Calculated properties

We ran r2SCAN+rVV10 and r2SCAN on hexagonal Sr₃Ba₃As₄P₂ (space group P6̄2m) and found that its maximum thickness-shear electromechanical coupling coefficient k² is 1.2 %, its thin-film piezo coefficient e31f (max.) is 0.21 C/m² and its max. energy harvesting FoM is 0.5 GPa.
We ran r2SCAN with HSE06 band edges on Sr on Ag's site in AgZn3GaS5 (space group P1) (site 1a at 0 0 0, in the growth that favours it most) (remark: further charges may be stable) and found that its ΔH_f (E_F = E_VBM + E_g/2) is 1.52 eV.
When I41/amd ZrSiO4(110) on R-3m LiRhO2(10-14) is calculated with r2SCAN+rVV10 with HSE06 band edges, the valence band lineup (ZrSiO₄ measured from LiRhO₂) is -2.96 eV and the conduction band lineup (ZrSiO₄ measured from LiRhO₂) is 0.14 eV.
When AlSiCN (space group Pmn21) is calculated with HSE06, the theoretical direct gap E_g^dir is 4.78 eV, the ρ_calc is 3.25 g/cm^3 and the decomposition energy ΔE_d (compound minus competing phases) is 49 meV atom⁻¹.
We ran vdW-DF-cx on rhombohedral BiSb₄Te₂ (space group R3̄m) and found that its ρ_calc is 7.22 g/cm^3 and its total density of states (TDOS) at E_F is 0.45 per eV per atom.
We ran r2SCAN on tetragonal PdZnLiF₆ (space group P4₂nm) and found that its volume per atom is 11 A^3/atom.
When zinc-blende InP (space group F-43m) (+2.4% uniaxial strain along [110], other dimensions held) is calculated with PBEsol+SOC, the theoretical lowest direct band-gap energy E_dir is 0.285 eV. In the lab, unstrained InP (F-43m) shows a band gap of 1.35 eV (300 K).
We ran r2SCAN+rVV10 on Ge2As2Te5 (space group P-3m1) and found that its theoretical smallest direct gap including spin–orbit coupling (SOC) is 0.21 eV.
We ran G0W0@r2SCAN on orthorhombic Ta₃TlO₈F₂ (space group Cmmm) (start: r²SCAN, carriers: electrons) and found that its minimum eigenvalue of the G0W0 electron effective mass tensor is 0.14 m_0, its electron effective mass m* from one-shot GW along the axis of largest mass is 0.44 m_0, its G0W0 electron density-of-states effective mass is 0.28 m_0, its assured G0W0 electron DOS effective mass is 0.28 m_0, its electron complexity factor (G0W0) is 1.2 and its assured electron Fermi-surface complexity factor N_v*K* at the G₀W₀ level is 1.2.
We ran r2SCAN on hexagonal InHfCu₂ (space group P6₃/mmc) and found that its real dielectric function ε_1(633 nm) is 9.8 and its imaginary part of the dielectric function at 633 nm is 25.
We ran PBEsol on L12 Ir₃Ti ((111)-plane biaxial strain: +2%, cell clamped out of plane) and found that its lowest optical phonon frequency at Γ (imaginary shown as negative) is 116.8 1/cm.
When hole carriers in monoclinic AlCdAgTe₃ (space group Cm) is calculated with r2SCAN+SOC (remark: The undoped crystal's own electrons and holes change the coefficient by 10 μV/K or more up to 10¹⁸ per cm³ at 900 K, and the second set's often at heavier doping and lower temperature too. Those values hang on the gap, and on giving electrons and holes the same relaxation time. r2SCAN usually makes a gap too narrow. HSE06 gives these bands a gap of 1.22 eV), the Seebeck coefficient (1e+18 cm⁻³ doping, 900 K) is 560 uV/K, the Seebeck coefficient (1e+19 cm⁻³ doping, 900 K) is 435 uV/K, the Seebeck coefficient (1e+20 cm⁻³ doping, 900 K) is 241 uV/K and the Seebeck coefficient (1e+21 cm⁻³ doping, 900 K) is 72 uV/K.
When tetragonal TaRhNiO₆ (space group P4₂nm) is calculated with r2SCAN+U, the n-type DOS effective mass is 12 m_0, the electron effective density of states (Nc) at 300 K is 1e+21 per cm³, the CB1–CB2 separation within the CBM spin channel is 0.00 eV, the valence-band hole effective mass is 3.9 m_0, the hole DOS mass m_dh is 9.1 m_0 and the effective density of states in the valence band at 300 K is 6.9e+20 per cm³.
We ran r2SCAN on tetragonal Sn₃Ru₂ and found that its volume per atom is 19 A^3/atom. Experiment gives Sn3Ru2 (P-4c2) a volume of 18.88 Å³/atom (diffraction).
We ran r2SCAN+rVV10 with HSE06 band edges on a cubic BaF₂(111)/tetragonal TeO₂(110) junction and found that its valence band lineup (BaF₂ measured from TeO₂) is -2.90 eV and its conduction band lineup (BaF₂ measured from TeO₂) is 1.81 eV.
We ran r2SCAN on a (001)-oriented orthorhombic MoNbTa surface (space group Fmm2) and found that its surface formation energy is 2.6 J/m².
When tetragonal Ir₂TiHfY (space group I4̄m2) is calculated with r2SCAN, the EFG V_zz (Y) is 4.46 ×10²¹ V/m², the Y quadrupolar asymmetry parameter η_Q is 0.00, the EFG V_zz (Hf) is 16.4 ×10²¹ V/m², the Hf quadrupolar asymmetry parameter η_Q is 0.00, the modulus of the hafnium nuclear quadrupole coupling e²Qq/h is 1335 MHz and the position of the highest-frequency peak in the hafnium NQR spectrum is 286 MHz.
When orthorhombic tungsten difluoride dioxide (space group Cmcm) is calculated with r2SCAN+rVV10, the mass-specific isochoric heat capacity at 298 K is 0.366 J g⁻¹ K⁻¹.
When RbSnH3 (space group Pnma) is calculated with HSE06, the theoretical direct gap E_g^dir is 3.14 eV, the theoretical band gap with SOC is 3.13 eV and the theoretical smallest direct gap including spin–orbit coupling (SOC) is 3.13 eV.
When orthorhombic HfSc₃O₄ (space group Cmmm) (start: r²SCAN) is calculated with G0W0@r2SCAN, the G0W0 quasiparticle lifetime of electrons 2 eV above the Fermi level is 3.5 fs, the G0W0 electron inelastic mean free path at 2 eV is 1.4 nm, the G0W0 quasiparticle lifetime of holes 2 eV below the Fermi level is 3.2 fs, the hole IMFP at 2 eV (G0W0) is 2.2 nm and the G0W0 electron inelastic mean free path at 5 eV is 0.4 nm.
When hexagonal Pu₃GeC (space group P6₃/mmc) is calculated with r2SCAN, the σ_abs/V for a small spherical nanoparticle in water at λ = 400–700 nm is 13 μm²/μm³ and the σ_abs/V for a small spherical nanoparticle in water at λ = 700–1350 nm is 4.0 μm²/μm³.
When Rb3LaCe2Te6 (space group C2/m) is calculated with r2SCAN+rVV10, the maximum spin moment within an atomic sphere is 1.05 μB.
When SrCo2O3 (space group Cmmm) (+1.12% shear strain between [001] and [010]) is calculated with r2SCAN (remark: doubtful), the total magnetic moment per atom is 0.4 μ_B/atom.
We ran r2SCAN on tetragonal SnZn₃Pd₄Sr₂ (space group P4̄m2) and found that its DOS at E_F with SOC is 0.40 per eV per atom.